Simulation summary

Within HSE06, K3RbS2 (P-4m2, #115) (under 0.5 GPa) (remark: without LO-TO splitting) is found to have a highest optical phonon frequency at Γ of 191 1/cm.
Hf2Nb2CN2 (Imm2, #44) was studied in PBEsol, where its B0 equals 253 GPa.
La2TaO4Cl3 (Pmmn, #59) was studied in r2SCAN, where its hull distance equals 7 meV atom⁻¹, its crystal binding energy relative to isolated atoms equals 6.34 eV atom⁻¹, its theoretical density equals 5.59 g/cm³ and its spin-orbit-corrected formation energy per atom equals -3.235 eV atom⁻¹.
Experimentally, HgSO4 (Pmn21) has a density of 6.47 g/cm³ and a = 6.572, b = 4.778, c = 4.812 Å (diffraction, on the paper's own axes). Within r2SCAN, mercury(II) sulfate (Pmn21, #31) is found to have a theoretical density of 6.391 g/cm³, a ⟨dNN⟩ of 1.610 Å, a lattice constant a of 6.652 Å, a b of 4.787 Å, a c of 4.841 Å and an average Hg-site bond length (6 nearest neighbors) of 2.449 Å.
La4GePS2 (P2/m, #10) was studied in r2SCAN+rVV10, where its position of the reflectivity dip equals 600 nm and its R at the reflectance dip equals 26 %.
Within HSE06, Ag2MgSnTe4 (I-42m) is found to have a calculated energy band gap of 0.8 eV.
TiPdGe (P63mc) was studied in r2SCAN, where its electron occupation of the 4p subshell per germanium atom equals 3.2 and its germanium 4p band centre (filled states only, Fermi level at zero) equals -3.50 eV.
Within HSE06+SOC, mobile electrons in diyttrium tricarbide (I-43d, #220) is found to have a maximum power factor divided by relaxation time at 300 K of 4.4 ×10¹⁰ W/(m K² s), a maximum power factor divided by relaxation time at 600 K of 10 ×10¹⁰ W/(m K² s) and a maximum power factor divided by relaxation time at 900 K of 13 ×10¹⁰ W/(m K² s).